{"formula": "Cs2PoBrCl5", "sg": "I4mm", "xc": "r2SCAN+D3(BJ)-ATM", "remark": "without LO-TO splitting", "highest Γ-point phonon frequency [cm-1]": 279}
{"formula": "iron digermanide", "sg": "I4/mcm", "case": "(110)-plane biaxial strain: +1.6%", "xc": "SevenNet-0 (machine-learned potential)", "remark": "without LO-TO splitting", "highest Γ-point phonon frequency [cm-1]": 171}
{"formula": "strontium zirconium titanium oxide (Sr3ZrTi2O9)", "sg": "P-3m1", "xc": "SevenNet-l3i5 (machine-learned potential)", "remark": "without LO-TO splitting", "highest Γ-point phonon frequency [cm-1]": 824}
{"formula": "ScRh2In intermetallic", "sg": "Fm-3m", "xc": "MACE-MPA-0 (machine-learned potential)", "remark": "without LO-TO splitting", "highest Γ-point phonon frequency [cm-1]": 204}
{"formula": "CdCs2GeCl6", "sg": "Fm-3m", "xc": "DFT (PBEsol)", "remark": "without LO-TO splitting", "highest Γ-point phonon frequency [cm-1]": 267}
{"formula": "infinite-layer CuCaO2", "case": "uniaxially strained by -1% along [100]", "expt.": "CuCaO2 (infinite-layer, P4/mmm): highest zone-centre phonon 573 cm⁻¹ (film, 300 K, infrared reflectivity)", "xc": "rev-vdW-DF2", "remark": "without LO-TO splitting", "highest Γ-point phonon frequency [cm-1]": 626}
{"formula": "Ca2BiIrO6", "sg": "P21/c", "xc": "DFT (r2SCAN)", "remark": "has imaginary modes; without LO-TO splitting", "highest Γ-point phonon frequency [cm-1]": 622}
{"formula": "LaMgNO", "sg": "Pmc21", "xc": "DFT (r2SCAN)", "remark": "without LO-TO splitting", "highest Γ-point phonon frequency [cm-1]": 539}
{"formula": "cubic boron monoarsenide", "sg": "F-43m", "expt.": "highest zone-centre phonon 697.7 cm⁻¹ (zinc blende, single crystal, Raman spectroscopy)", "xc": "PBE0", "remark": "without LO-TO splitting", "highest Γ-point phonon frequency [cm-1]": 721}
{"formula": "Mg4B6O12S", "sg": "I-43m", "xc": "DFT (r2SCAN)", "remark": "without LO-TO splitting", "highest Γ-point phonon frequency [cm-1]": 1099}
{"formula": "CaLi2SiTe4", "sg": "I-42m", "xc": "DFT (PBEsol)", "remark": "without LO-TO splitting", "highest Γ-point phonon frequency [cm-1]": 353}
{"formula": "BiBaSe2F", "sg": "P4/nmm", "xc": "SevenNet-0 (machine-learned potential)", "remark": "without LO-TO splitting", "highest Γ-point phonon frequency [cm-1]": 264}